First-principles data

| formula | space group | system | experiment | theory | remark | result |
|---|---|---|---|---|---|---|
| AlB2-type TaB2 | P6/mmm | - | - | MVS | - | density of states within about 0.2 eV of the Fermi level 0.353 states/eV per atom; mean Fermi velocity 8.449 10⁵ m/s |
| CsNbO$_{3}$ | #14 | - | - | DFT (r2SCAN) | - | mean longitudinal polar phonon 44 meV |
| Pd$_{12}$Te | #2 | - | - | DFT (r2SCAN) | - | states at Fermi level with spin-orbit coupling 1.11 per eV per atom |
| BiO(IO$_{3}$) | #29 | interstitial Bi, at the chemical potentials of the host's decomposition phases | - | r²SCAN+rVV10 with HSE06 band edges | - | formation energy with Fermi level at valence band top (charge +3) -0.48 eV; formation energy with Fermi level at valence band top (charge +2) 1.91 eV; formation energy with Fermi level at valence band top (charge +1) 3.10 eV; formation energy with Fermi level at valence band top (charge 0) 5.57 eV; formation energy with Fermi level at valence band top (charge -1) 6.86 eV |
| film of cubic cadmium selenide (110) on magnesium fluoride (110) | - | - | - | r²SCAN+rVV10 with HSE06 band edges | - | valence offset (film less substrate) 5.22 eV; conduction offset (film less substrate) -3.02 eV |
| Sr$_{2}$AlSnTe$_{5}$ | #36 | 119Sn Mössbauer spectrum | - | r²SCAN+rVV10 | - | isomer shift against CaSnO3 or SnO2 (Sn) 2.86 mm/s; quadrupole splitting (Sn) 0.31 mm/s; field gradient Vzz (Sn) -3.52 ×10²¹ V/m²; field gradient's asymmetry (Sn) 0.66 |
| NaPbNpCl$_{6}$ | #163 | - | - | r²SCAN+rVV10 shifted to the HSE06 gap | - | refractive index at 589 nm (across c) 1.83; refractive index at 589 nm (along c) 1.76 |
| Sc5RhGa4 | P4/mmm | - | - | DFT (r2SCAN) | - | plasma frequency 3.32 eV; rms Fermi velocity 4.03 ×10⁵ m/s; resistivity times mean free path 20.1 ×10⁻¹⁶ Ω m²; lowest plasma frequency 2.54 eV; highest plasma frequency 3.64 eV; resistivity times mean free path along best axis 17.1 ×10⁻¹⁶ Ω m² |
| WRu$_{3}$Si$_{4}$ | #146 | [11-20]–[1-100] shear strain: +0.75% | - | DFT (PBEsol) | - | density of states within about 0.2 eV of the Fermi level 0.572 states/eV per atom; energy relative to the unstrained cell 0.284 meV/atom; shear stress 0.910 GPa |
| K3Pr2PmO6 | C2/m | - | - | DFT (r2SCAN) | 4f levels left out | energy above hull 1 meV/atom; density 4.95 g/cm³ |
| LaY2Ni4Al2 | C2/m | - | - | DFT (r2SCAN) | - | superconducting gap 0.048 meV; London penetration depth 75 nm; coherence length 980 nm; Sommerfeld coefficient with phonon enhancement 21 mJ/(K² mol of formula units); states of both spins at Fermi level 0.70 per eV per atom; plasma energy 3.1 eV |
| ordered NiGe$_{0.5}$Si$_{0.5}$ | #26 | - | - | DFT (r2SCAN) | - | plasma energy 5.3 eV; root mean square Fermi speed 0.72 ×10⁶ m/s; states of both spins at Fermi level 0.26 per eV per atom; electron phonon coupling lambda 0.22; transport electron phonon coupling 0.26; phonon energy below which half of the transport coupling lies 20 meV |
| KDySiSe4 | P21 | - | - | r²SCAN+rVV10 | - | distance to the next valence band 0.01 eV |
| Ba$_{3}$Fe$_{4}$Pd$_{2}$As$_{6}$ | #139 | - | - | DFT (r2SCAN) | - | density 6.55 g/cm³; energy above competing phases 38 meV/atom; cohesive energy 4.05 eV/atom; states at Fermi level 0.38 per eV per atom |
| LuTiO$_{3}$ | #9 | - | - | r²SCAN+U | - | effective density of valence states at 300 K 1.1e+21 per cm³; distance to the next valence band of its spin 0.00 eV; distance to the valence top of the other spin 0.34 eV |
| Sr$_{2}$ScNbO$_{6}$ | #225 | lattice fixed to that of Sr$_{2}$AlNbO$_{6}$ | - | DFT (r2SCAN) | - | lowest optical phonon at the zone centre (negative if imaginary) -200.9 cm⁻¹; mean electronic relative permittivity 4.503; long-wavelength refractive index (mean over directions) 2.122; birefringence (extraordinary less ordinary index) 0.000 |
| L12 FePd$_{3}$ | - | antiferromagnetic order between adjacent (111) planes | FePd3 (Pm-3m): ordered moment = 3 μB (for Fe, neutron diffraction) | DFT (LDA) | - | density of states within about 0.4 eV of the Fermi level 1.190 states/eV per atom; largest spin moment on one atom 3.285 μB |
| Ba$_{2}$Pd$_{6}$GaSn | #12 | - | - | DFT (r2SCAN) | - | bulk modulus 73 GPa |
| cubic Na$_{3}$SbSe$_{4}$ | - | - | - | r²SCAN+rVV10 | - | energy of formation -0.88 eV/atom |
| Ni11Ge2Se4 | P4mm | - | - | r²SCAN+rVV10 | - | states at the Fermi level per eV per atom of its element (Ni 3d) 0.50; states at the Fermi level per eV per atom of its element (Ge 4s) 0.010; states at the Fermi level per eV per atom of its element (Ge 4p) 0.16; states at the Fermi level per eV per atom of its element (Se 4p) 0.36 |
| CaZn$_{4}$ | #139 | lattice fixed to that of CaAl$_{4}$ | - | PBEsol+D3 | - | density of states within about 0.2 eV of the Fermi level 0.527 states/eV per atom |
| Ca$_{2}$CoIrO$_{6}$ | #14 | - | - | r²SCAN+U | - | electron density of states mass 7.5 m_e; effective density of conduction states at 300 K 5.2e+20 per cm³; distance to the next conduction band of its spin 0.00 eV; hole mass 7.0 m_e; hole density of states mass 8.9 m_e; effective density of valence states at 300 K 6.7e+20 per cm³ |
| columbite-type MgV$_{2}$O$_{6}$ | - | O-site N, 8d: 0.25, 0.36, 0.4 | - | r²SCAN with HSE06 band edges | further charges may be stable | transition level above valence band (+3/+2) 1.17 eV; transition level below conduction band (+3/+2) 2.39 eV; transition level above valence band (+2/+1) 1.46 eV; transition level below conduction band (+2/+1) 2.10 eV; transition level above valence band (+1/-1) 1.89 eV; transition level below conduction band (+1/-1) 1.67 eV |
| Ti$_{3}$MoNi | #63 | - | - | DFT (r2SCAN) | - | width of hyperbolic range 0.00 eV; mean interband ε2 from 800 to 2500 nm 61 |
| Ni$_{2}$Mo$_{3}$O$_{8}$ | #186 | r2SCAN+U relaxed structure | ordered moment = 1.47 μB (hexagonal, polar honeycomb M2Mo3O8 type, single crystal, for Ni, 2 K, single-crystal neutron diffraction) | PBEsol with its own U and V | - | spin moment of Ni 1.71 μB |
| Ca$_{4}$Hf$_{3}$O$_{10}$(001) slab | #61 | - | - | DFT (r2SCAN) | - | surface energy 0.99 J/m2 |
| Sc2Rh4Pd2B | I4/mmm | - | - | DFT (r2SCAN) | - | magnetisation 0.10 T; spin polarisation at Fermi level 0.0 % |
| ordered GaP$_{0.2}$As$_{0.4}$Sb$_{0.4}$ | #44 | lattice fixed to that of In$_{5}$PAs$_{2}$Sb$_{2}$ | - | DFT (LDA) | - | calculated band gap 0.00 eV |
| ceria (CeO2) | Fm-3m | -0.75% uniaxial strain along [001] | unstrained CeO2 (fluorite, Fm-3m): highest zone-centre phonon = 465 cm⁻¹ | DFT (PBEsol) | without LO-TO splitting | top optical phonon 447 cm-1 |
| MgAg$_{2}$GeS$_{4}$ | #121 | - | - | SCAN | - | mean electron mass 0.21 m_e |
| CuScZrS$_{4}$ | #74 | conduction-band electrons | - | r²SCAN+SOC | The undoped crystal's own electrons and holes change the coefficient by 10 μV/K or more up to 10¹⁸ per cm³ at 300 K, up to 10¹⁹ at 600 K and up to 10²⁰ at 900 K, and the second set's often at heavier doping and lower temperature too. Those values hang on the gap, and on giving electrons and holes the same relaxation time. r2SCAN usually makes a gap too narrow. HSE06 gives these bands a gap of 0.74 eV | Seebeck coefficient at 600 K (doping 1e+18 per cm³) -31 μV/K; Seebeck coefficient at 600 K (doping 1e+19 per cm³) -92 μV/K; Seebeck coefficient at 600 K (doping 1e+20 per cm³) -90 μV/K |
| BaInGe2Se6 | C2/c | - | - | r²SCAN+rVV10 | - | plasma frequency 2.08 eV; rms Fermi velocity 4.49 ×10⁵ m/s; resistivity times mean free path 53.7 ×10⁻¹⁶ Ω m²; lowest plasma frequency 1.19 eV; highest plasma frequency 3.11 eV; resistivity times mean free path along best axis 25.3 ×10⁻¹⁶ Ω m² |